First-principles data

| crystal | symmetry | case | functional | result | experiment |
|---|---|---|---|---|---|
| Cr3Si-type Mo₃Si | - | - | PET-OMAD-S (machine-learned potential) | lowest optical phonon frequency at Γ (imaginary shown as negative) 148.6 1/cm | - |
| Be | P6₃/mmc | - | CHGNet 0.3.0 (machine-learned potential) | lowest optical phonon frequency at Γ (imaginary shown as negative) 225.0 1/cm | - |
| TiTaZrAl₅ | P4/mmm | - | PET-OMAD-S (machine-learned potential) | lowest optical phonon frequency at Γ (imaginary shown as negative) 132.9 1/cm | - |
| rock-salt TiN | Fm-3m | +1% uniaxial strain along [001], other dimensions held | GFN1-xTB (tight binding) | lowest optical phonon frequency at Γ (imaginary shown as negative) 258.1 1/cm | - |
| half-Heusler ScNiSb | - | +0.75% biaxial strain in the (001) plane | GGA-PBEsol | lowest optical phonon frequency at Γ (imaginary shown as negative) 199.6 1/cm; average κL at 300 K 13.75 W/(m K); lattice thermal conductivity perpendicular to the c axis at 300 K 13.56 W/(m K); lattice thermal conductivity in the c direction at 300 K 14.12 W/(m K); mean phonon thermal conductivity κph at 300 K, excluding phonon-isotope scattering 14.18 W/(m K) | unstrained ScNiSb (F-43m): thermal conductivity = 8.1 W/(m K) (295 K, measured total) |
| KTiSn2O6 | Amm2 | - | SevenNet-0 (machine-learned potential) | lowest optical phonon frequency at Γ (imaginary shown as negative) 33.51 1/cm | - |
| NiSi2 | Fm-3m | - | r²SCAN | lowest optical phonon frequency at Γ (imaginary shown as negative) 318.3 1/cm; total EPC strength λ 0.269; electronic mean free path at T = 300 K 14.27 nm | - |
| 2H-SiC | - | +2.4% uniaxial strain along [0001] | GGA-PBEsol | lowest optical phonon frequency at Γ (imaginary shown as negative) 253.9 1/cm; average κL at 300 K 416.2 W/(m K); lattice thermal conductivity perpendicular to the c axis at 300 K 448.6 W/(m K); lattice thermal conductivity in the c direction at 300 K 351.6 W/(m K); mean phonon thermal conductivity κph at 300 K, excluding phonon-isotope scattering 467.3 W/(m K) | unstrained SiC (4H, P63mc): thermal conductivity = 345 W/(m K) (single crystal, along c, 300 K, semi-insulating); unstrained SiC (hexagonal α, P63mc): thermal conductivity = 490 W/(m K) (single crystal, in the basal plane, 298 K); unstrained SiC (phase not stated): thermal conductivity = 4.9 W/(cm K) (approximate) |
| zinc-blende ZnSe | F-43m | +2% biaxial strain in the (111) plane, other dimensions held | PET-OMat-S+D3(BJ) (machine-learned potential) | lowest optical phonon frequency at Γ (imaginary shown as negative) 193.7 1/cm | - |
| 2H-AlP | - | - | GGA-PBEsol | lowest optical phonon frequency at Γ (imaginary shown as negative) 99.10 1/cm; average κL at 300 K 75.72 W/(m K); lattice thermal conductivity perpendicular to the c axis at 300 K 76.86 W/(m K); lattice thermal conductivity in the c direction at 300 K 73.46 W/(m K); mean phonon thermal conductivity κph at 300 K, excluding phonon-isotope scattering 75.72 W/(m K) | AlP (F-43m): thermal conductivity = 0.9 W/(cm K) (300 K); AlP (zincblende, F-43m): thermal conductivity = 90 W/(m K) (298 K), thermal conductivity = 0.9 W/(cm K) |
| ordered Mg₀.₅Cd₀.₅Cl₂ | P2/m | - | PBEsol+D3 | lowest optical phonon frequency at Γ (imaginary shown as negative) 65.57 1/cm | - |
| Y₂C | R-3m | +3% uniaxial strain along [0001], other dimensions held | r²SCAN | lowest optical phonon frequency at Γ (imaginary shown as negative) 127.7 1/cm | - |
| ordered W₀.₅Mo₀.₅Se₂ | P-6m2 | - | vdW-DF-C09 | lowest optical phonon frequency at Γ (imaginary shown as negative) 30.13 1/cm | - |
| WSiC₂ | P3m1 | - | GGA-PBEsol | lowest optical phonon frequency at Γ (imaginary shown as negative) 147.1 1/cm | - |
| Rh₃Ag | P4/mmm | - | r²SCAN | lowest optical phonon frequency at Γ (imaginary shown as negative) 99.18 1/cm | - |
| Hf₂TiC₂N | P-3m1 | - | GGA-PBEsol | lowest optical phonon frequency at Γ (imaginary shown as negative) 105.8 1/cm; phonon contribution to the basal-plane electrical resistivity at 300 K 9.456 μΩ-cm; phonon-limited resistivity along the c axis at 300 K 16.71 μΩ-cm; total EPC strength λ 0.276; electronic mean free path at T = 300 K 14.06 nm | - |